DFT results

* tetragonal TiGa$_{3}$(001)/tetragonal TmOI(001) stack: r²SCAN+rVV10 (remark: this method failed a lab check: work of separation) work of separation (WoS) 0.662 J/m2
* Ti2Mo2GeSi (P4mm), on the lattice of Ti2V2GeSi: rev-vdW-DF2 electronic density of states near the Fermi level (within about 0.2 eV) 0.599 states/eV per atom
* Ac1 F1 S1 (P4/nmm, #129), Fe-for-Ac substitution (Fe$_\text{Ac}$): r²SCAN with HSE06 band edges number of unpaired electrons in the +1 charge state 4, number of unpaired electrons in the 0 charge state 5, number of unpaired electrons in the -1 charge state 4
* niggliite (PtSn): DFT-LDA Debye temperature Θ$_{D}$ from the average sound velocity 237.0 K
* Au2 Ba1 S1 Se3 Si1 (P1, #1): r2SCAN meta-GGA refractive index n for polarisation along θ = 30° from z, φ = 86° from x 2.438, refractive index n for polarisation along θ = 60° from z, φ = −84° from x 2.541, refractive index n for polarisation along θ = 86° from z, φ = −177° from x 2.719
* Li2RuO3 (C2/m): r2SCAN meta-GGA Drude plasma frequency 0.29 eV, rms electron group velocity at E$_{F}$ 1.32 ×10⁵ m/s, resistivity–mean free path product (ρλ) 806 ×10⁻¹⁶ Ω m², ω$_{p}$,min 0.03 eV, maximum Drude plasma frequency 0.46 eV, ρλ product along the best axis 347 ×10⁻¹⁶ Ω m²
* rocksalt tantalum carbide (Fm-3m, #225), [111] axis strained uniaxially by -1.5%: r2SCAN meta-GGA mean atomic volume 11.0 A^3/atom; vs lab value: unstrained TaC (Fm-3m): volume 11.04 Å³/atom (diffraction)
* Cs1 Ga1 Hg1 Te3 (C2/c, #15): r²SCAN+rVV10 mean atomic volume 37.9 A^3/atom
* YRuRhGa2 (I-4m2): r2SCAN meta-GGA B$_{0}$ 128 GPa
* P63/mmc MnTe(10-10) on F-43m ZnTe(100), fit 3: r²SCAN+rVV10 work of separation (WoS) 0.924 J/m2, shortest distance across the interface 2.59 Å, interfacial dipole shift -0.193 eV
* Ag2 In3 La1 (Immm, #71): r2SCAN meta-GGA N_5d(E$_{F}$) of La in states/(eV·La atom) 0.81, N_4f(E$_{F}$) of La in states/(eV·La atom) 0.10, N_4d(E$_{F}$) of Ag in states/(eV·Ag atom) 0.051, N_5s(E$_{F}$) of In in states/(eV·In atom) 0.042, N_5p(E$_{F}$) of In in states/(eV·In atom) 0.38
* La3 Sc2 Se7 (C2/m, #12): r²SCAN+rVV10 lanthanum 5d occupation number per atom 1.8, lanthanum 4f occupation number per atom 0.2, normalized first moment of the occupied La 4f projected density of states about E$_{F}$ -2.98 eV, scandium 3d occupation number per atom 1.7, selenium 4p occupation number per atom 4.6, normalized first moment of the occupied Se 4p projected density of states about E$_{F}$ -3.84 eV